Computed values

When the (110) face of hafnium oxysulfide (HfOS) (P2₁3) (S-terminated, with HfOS beneath, from the bulk band edges) is calculated with HSE06, the surface electron affinity is 3.17 eV. When In₃ZnPt₄Ba₂ (P4̄m2) is calculated with r2SCAN, the nearest neighbours (Pt–In) is 2.69 Å, the nearest neighbours (Pt–Zn) is 2.69 Å and the nearest neighbours (Ba–Pt) is 3.50 Å. We ran r²SCAN+rVV10 on the (001) surface of Ca2Sb (I4/mmm) (ending in Ca over Sb) and found that its work function is 2.57 eV. We ran r²SCAN+rVV10 on RhYCa₂ (Amm2) and found that its field gradient Vzz (Y) is 8.53 ×10²¹ V/m², its field gradient's asymmetry (Y) is 0.38, its field gradient Vzz (Rh) is -5.46 ×10²¹ V/m² and its field gradient's asymmetry (Rh) is 0.46. We ran r²SCAN+rVV10 on In₃AsS₃ (Cm) (T/K = 300) and found that its lattice thermal conductivity (a) is 2.2 W/(m K), its lattice thermal conductivity (b) is 3.7 W/(m K) and its lattice thermal conductivity (c) is 1.7 W/(m K). We ran r²SCAN with spin–orbit coupling on n-type conduction in InMgAgSe₃ (Cm) (remark: The undoped crystal's own electrons and holes change the coefficient by 10 μV/K or more up to 10¹⁸ per cm³ at 900 K, and the second set's often at heavier doping and lower temperature too. Those values hang on the gap, and on giving electrons and holes the same relaxation time. r2SCAN usually makes a gap too narrow. HSE06 gives these bands a gap of 1.21 eV) and found that its highest power factor over relaxation time (300 K) is 1.5 ×10¹⁰ W/(m K² s), its highest power factor over relaxation time (600 K) is 4.0 ×10¹⁰ W/(m K² s) and its highest power factor over relaxation time (900 K) is 7.2 ×10¹⁰ W/(m K² s). We ran r2SCAN on Cu₃YTe₃ (Pnnm) and found that its band centre from the valence band top (filled shells, Te 5p) is -3.62 eV. When crystalline borazine (BNH₂) (at p = 1 GPa) is calculated with r²SCAN+D3(BJ), the change in volume is -7.658 %. We ran PBEsol on TiMo5Sb2 (P-4m2) and found that its density of states within about 0.2 eV of the Fermi level is 0.556 states/eV per atom, its shear modulus (Hill average) is 108.0 GPa, its Young's modulus (Hill average) is 279.2 GPa, its elastic constant C11 is 403.0 GPa, its elastic constant C12 is 133.3 GPa and its elastic constant C13 is 137.8 GPa. When C₉H₁₈N₂O₂ (P1̄) is calculated with r²SCAN+rVV10, the electrons per atom (filled shells, N 2p) is 3.9 and the band centre from the valence band top (filled shells, N 2p) is -4.98 eV. We ran rVV10 on WOBr3 (C2/m) (remark: without LO-TO splitting) and found that its highest zone-center phonon frequency is 539 cm⁻¹. We ran r2SCAN on Tb4FeGa6Ge6 (Im-3m) and found that its states at the Fermi level per eV per atom of its element (Tb 5d) is 0.34, its states at the Fermi level per eV per atom of its element (Fe 3d) is 0.77, its states at the Fermi level per eV per atom of its element (Ga 4s) is 0.064, its states at the Fermi level per eV per atom of its element (Ga 4p) is 0.16, its states at the Fermi level per eV per atom of its element (Ge 4s) is 0.052 and its states at the Fermi level per eV per atom of its element (Ge 4p) is 0.23. We ran r2SCAN on Pt₃Rh₄Mo₂ (C2/m) and found that its nearest neighbours (Mo–Rh) is 2.65 Å, its nearest neighbours (Rh–Pt) is 2.67 Å and its nearest neighbours (Mo–Pt) is 2.70 Å. When amorphous Hf80Zr11Mg9 oxynitride with 35% N is calculated with r²SCAN+rVV10 (remark: a learned potential made the glass), the Cahill-Pohl minimum thermal conductivity at 300 K is 0.92 W/(m K), the Cahill-Pohl minimum thermal conductivity at high temperature is 1.0 W/(m K), the longitudinal speed of sound is 4.96 km/s and the transverse speed of sound is 2.54 km/s. When NaCa3PtO6 (R-3c) is calculated with r2SCAN, the mean Bader basin volume (Na) is 7.5 Å³, the mean Bader basin volume (Ca) is 11.7 Å³, the mean Bader basin volume (Pt) is 11.3 Å³ and the mean Bader basin volume (O) is 13.8 Å³. We ran HSE06 on Ta₂SrBa₂O₈ (R3̄m) and found that its volume is 17.2 Å³ per atom. We ran LDA on ZnCr₂ (I4/mmm) (in the unit cell of Cr₂Al) (remark: without LO-TO splitting) and found that its highest zone-center phonon frequency is 309 cm⁻¹. When GaTi₂SmN (P4/mmm) (at p = 3 GPa) is calculated with PBEsol, the net magnetic moment is 1.25 μB per atom. We ran r2SCAN on PmBa₂SbO₆ (Fm3̄m) and found that its electrons per atom (filled shells, Ba 5p) is 5.9, its band centre from the valence band top (filled shells, Ba 5p) is -10.91 eV, its electrons per atom (filled shells, Pm 5d) is 1.5, its band centre from the valence band top (filled shells, Pm 5d) is -2.38 eV, its electrons per atom (filled shells, Sb 5s) is 0.7 and its band centre from the valence band top (filled shells, Sb 5s) is -7.05 eV. When a vacant Zn site in ZnCuAgSiTe₄ (I4̄) (under the most favorable growth conditions for the defect) is calculated with r²SCAN+rVV10 with HSE06 band edges (remark: further charges may be stable), the formation energy with Fermi level at valence band top (charge -1) is 1.02 eV and the formation energy with Fermi level at valence band top (charge -2) is 1.17 eV. When lead disulfide (PbS₂) (P2) (temperature: 300, bands: hse06, carriers: holes, doping: 19) is calculated with derived from HSE06 and from r²SCAN's bands fitted to HSE06's (with spin-orbit coupling), the calculated band gap with spin-orbit coupling is 0.79 eV. When electrons in Sr2Ca2P2O (I4/mmm) is calculated with r²SCAN with spin–orbit coupling, the highest power factor over relaxation time (300 K) is 2.9 ×10¹⁰ W/(m K² s), the highest power factor over relaxation time (600 K) is 7.7 ×10¹⁰ W/(m K² s) and the highest power factor over relaxation time (900 K) is 13 ×10¹⁰ W/(m K² s). We ran HSE06 with spin–orbit coupling on n-type conduction in AgK₂Sb (Cmcm) and found that its highest power factor over relaxation time (with a coefficient of at least 100 microvolt per K, 300 K) is 3.6 ×10¹⁰ W/(m K² s) and its highest power factor over relaxation time (with a coefficient of at least 100 microvolt per K, 600 K) is 12 ×10¹⁰ W/(m K² s). When PdZr₄Mg (P4/mmm) is calculated with r2SCAN, the unscreened plasma energy of free electrons is 3.29 eV, the least unscreened plasma energy over polarisations is 2.71 eV, the lowest plasmon is 14.75 eV, the plasmonic quality −ε1/ε2 at 633 nm is 0.19, the sunlight absorbed by an opaque piece is 39 % and the daylight through a 10 nm film is 19 %. We ran derived from the RPA on the spins' coupling (on r²SCAN+U's orbitals) on FeBi₃O₆ (Cmc2₁) (remark: too small to rank the orders) and found that its absolute difference in energy between parallel spins and the best other order by the RPA is 3.5 meV per magnetic atom. We ran r2SCAN on Ag₄SiSe₄ (Cm) and found that its distance to the next valence band is 0.26 eV. We ran r²SCAN+rVV10 with HSE06 band edges on Mg incorporated on the Al sublattice in Al₂CaTe₄ (P4/nbm) (Wyckoff 2d, x = 0.75, y = 0.25, z = 0.5, most favourable chemical potentials for this defect) (remark: further charges may be stable) and found that its formation energy with Fermi level at valence band top (charge 0) is 1.28 eV and its formation energy with Fermi level at valence band top (charge -1) is 1.39 eV. We ran r2SCAN on zinc diarsenide (ZnAs₂) (P2₁/c) and found that its volume is 23.2 Å³ per atom. Measurements on ZnAs2 (P21/c) find a volume of 23.29 Å³/atom (diffraction). When the SiGe(110)/InGaP₂(100) [zincblende (110)] interface is calculated with r²SCAN+rVV10, the work of separation is 2.42 J/m², the shortest distance across is 2.28 Å and the interface dipole is 0.05 eV. We ran r2SCAN on the (201) surface of Ca6Cu2Sn7 (C2/m) (ending in half a plane of Sn over Ca) and found that its tensile surface stress averaged over directions is 0.6 N/m. When La2RhCu (Amm2) is calculated with r2SCAN, the plasma frequency is 4.17 eV, the rms Fermi velocity is 4.84 ×10⁵ m/s, the resistivity times mean free path is 14.1 ×10⁻¹⁶ Ω m², the lowest plasma frequency is 3.63 eV, the highest plasma frequency is 4.56 eV and the resistivity times mean free path along best axis is 11.4 ×10⁻¹⁶ Ω m². When n-type conduction in HfInCuS₄ (Imma) is calculated with HSE06 with spin–orbit coupling, the Seebeck coefficient at 600 K (doping 1e+18 per cm³) is -476 μV/K, the Seebeck coefficient at 600 K (doping 1e+19 per cm³) is -282 μV/K, the Seebeck coefficient at 600 K (doping 1e+20 per cm³) is -125 μV/K and the Seebeck coefficient at 600 K (doping 1e+21 per cm³) is -54 μV/K.